DFT results

Experimentally, CdAl2Se4 (I-4) has a volume of 25.20 Å³/atom (diffraction). With r2SCAN meta-GGA, we obtain for defect chalcopyrite cadmium aluminum selenide (#82) a cell volume per atom of 26.0 Å³/atom. Calculations on La2Co2Ge2C (C2/m) with r2SCAN meta-GGA yield a density of states at the Fermi level of 0.48 per eV per atom. Calculations on LuBiO₄ (#15) with HSE06 hybrid DFT yield a cell length a of 7.185 Å, a lattice constant b of 11.01 Å, a unit cell dimension c of 5.186 Å, a ρ_calc of 9.759 g/cm3 and a cell angle beta (conventional cell) of 132.0 °. Calculations on O vacancy in Ba2WO5 (Pnma) (site 4a at 0 0 0) with DD-RSH-CAM (remark: further charges may be stable) yield a zero-phonon energy for hole capture at a centre of charge +1 of 4.57 eV, a reorganisation energy λ for hole capture by a centre of charge +1 of 1.41 eV, a mean energy of the phonons coupled to hole capture by a centre of charge +1 of 67 meV, a lower limit of the Huang-Rhys parameter for hole capture at q = +1 of 21.0, a classical barrier height E_b for nonradiative h⁺ capture at q = +1 of 1.77 eV and a photoluminescence peak energy for radiative recombination of a valence-band hole with the defect in charge state +1 of 3.16 eV. Calculations on TiPt₆In (#123) with r2SCAN meta-GGA yield a C_abs/V of a small sphere in water (400–700 nm) of 8.3 μm²/μm³ and a C_abs/V of a small sphere in water (700–1350 nm) of 2.7 μm²/μm³. With the study of a defect (r2SCAN+rVV10, against HSE06's band edges), we obtain for a fluorine-on-sulfur substitution (F_S) in 2H-tungsten disulfide a defect formation enthalpy at mid-gap E_F under the growth conditions most favourable to the defect of 1.84 eV. With r2SCAN meta-GGA, we obtain for CaLa2PdPt2Sn3 (Amm2) a bulk elastic modulus of 92 GPa. Calculations on BiAuF₆ (#92) with r2SCAN meta-GGA yield a hole effective mass in the ab plane of 0.62 mₑ and a c-axis hole effective mass of 4.5 mₑ. With r2SCAN meta-GGA, we obtain for Hf3TiCu2 (P4mm) (remark: metallic, and in good metals electrons carry most of the heat) a K/G of 2.16, a longitudinal acoustic velocity of 4.31 km s⁻¹, a S-wave velocity V_S of 2.30 km s⁻¹, a Debye velocity of 2.57 km s⁻¹, a Debye temp. of 294 K and a minimum phonon thermal conductivity of 0.73 W/m-K. Calculations on Mg₃Ag (#185) with r2SCAN meta-GGA yield a PDOS(E_F) of silver 4d orbitals per eV per atom of Ag of 0.019. Calculations on La₄Ga₆O₁₅ (#46) with r2SCAN meta-GGA yield a refractive index for light polarized along the a axis of 1.942, an index of refraction for b-polarized light of 1.961 and a refractive index n_c (E ∥ c) of 1.981. With HISS, we obtain for In₇N₂P₄As (#160) (-1.5% [112̄0] uniaxial strain) a cell volume per atom of 22.3 Å³/atom. With r2SCAN meta-GGA, we obtain for MnPt₃Al₂ (#74) an occupation n_3d per Mn atom of 5.5, an occupied Mn 3d band centre relative to E_F of -3.67 eV, an occupation n_5d per Pt atom of 9.1, an occupied Pt 5d band centre relative to E_F of -4.51 eV, an occupation n_3p per Al atom of 2.3 and an occupied Al 3p band centre relative to E_F of -5.21 eV. Calculations on Ba₂PaSb₃ (#12) with r2SCAN+rVV10 shifted to the HSE06 gap yield a n (λ = 589 nm, E at 4° to a) of 3.11, a n (E ∥ b, λ = 589 nm) of 3.21 and a refractive index (589 nm, nearly ⊥ ab plane) of 3.29. Calculations on Gd₃AmZr₄O₁₄ (#166) with r2SCAN meta-GGA yield a CBM effective mass of 12.00 mₑ. Calculations on the barium self-interstitial (Baᵢ) in NZP-type BaZr₄(PO₄)₆ with r2SCAN with HSE06 band edges (remark: further charges may be stable) yield a luminescence band width at 300 K for capture of a hole by the defect with charge +1 of 0.58 eV. With r2SCAN+rVV10, we obtain for PbBi₂Se₄ (#166) an energy above the convex hull of 1 meV atom⁻¹, a crystal binding energy relative to isolated atoms of 3.22 eV/atom, a ρ_calc of 7.70 g/cm3 and an E_form (SOC) of -0.401 eV/atom. Calculations on Ag₂SnTe₂S (#36) (at T = 300 K) with r2SCAN+rVV10 yield a κ_ph of 0.43 W/m-K, a lattice thermal conductivity without isotope scattering of 0.43 W/m-K, a κ_L at 100 nm grain size of 0.35 W/m-K, a phonon thermal diffusivity D_ph of 0.32 mm²/s, a C_V of 1.35 MJ/(m³ K) and a heat-capacity-weighted anharmonic linewidth (% of frequency) of 7.7. With r2SCAN+U, we obtain for Co₃OF₅ (#31) a Néel temperature of 91 K, a mean-field ordering temperature of 287 K, a θ_CW of -300 K, an energy span of the magnon dispersion of 43 meV, a maximum magnon velocity v_max of 8.5 km s⁻¹ and a min. magnon speed of 4.2 km s⁻¹. Calculations on HfMnAl (#74) (double counting: fixed, bands: pbesol, kelvin: 600) with PBEsol+DMFT at 600 K with a fixed double counting, paramagnetic yield a gap in the paramagnetic DMFT spectral function of 0.0 eV, a m*/m_band (DMFT) of 2.98, a DMFT-calculated electronic heat capacity coefficient per f.u. of 26.0 mJ/(mol K²), a long-lived local magnetic moment (DMFT) of 1.92 μ_B and a largest equal-time local moment ⟨m_z²⟩^(1/2) from dynamical mean-field theory (DMFT) of 2.70 μ_B. With r2SCAN+rVV10 with HSE06 band edges, we obtain for Mg₂Sn(110) with an AgInSe₂(110) overlayer a valence band offset E_v(film) − E_v(substrate) of -1.11 eV and a conduction band offset E_c(film) − E_c(substrate) of -0.269 eV. With r2SCAN meta-GGA, we obtain for UCoB4 (Pbam) (remark: metallic, and in good metals electrons carry most of the heat) a K/G of 1.16, a longitudinal acoustic velocity of 6.90 km s⁻¹, a S-wave velocity V_S of 4.37 km s⁻¹, a Debye velocity of 4.81 km s⁻¹, a Debye temp. of 673 K and a minimum phonon thermal conductivity of 1.9 W/m-K. Calculations on a defect pair of a zinc-site vacancy and a hafnium-on-indium substitution (V_Zn–Hf_In) in IGZO (#10) (chemically ordered alloy) with HSE06 hybrid DFT (remark: the host may rearrange around Hf_In–v_Zn(+1)) yield a metastable (1+/0) charge transition level above the VBM of 0.86 eV and a metastable (1+/0) charge transition level below the CBM of 2.12 eV. With r2SCAN+rVV10, we obtain for Bi₂F₇ (#11) an in-plane electron mass of 4.4 mₑ, an electron effective mass m_n* (density of states) of 4.9 mₑ, a conduction band effective density of states N_c at 300 K of 2.7e+20 per cm³, an energy of the next conduction band above the lowest one of 0.00 eV, a hole effective mass m_h* of 1.7 mₑ and a hole effective mass parallel to the layers of 1.2 mₑ.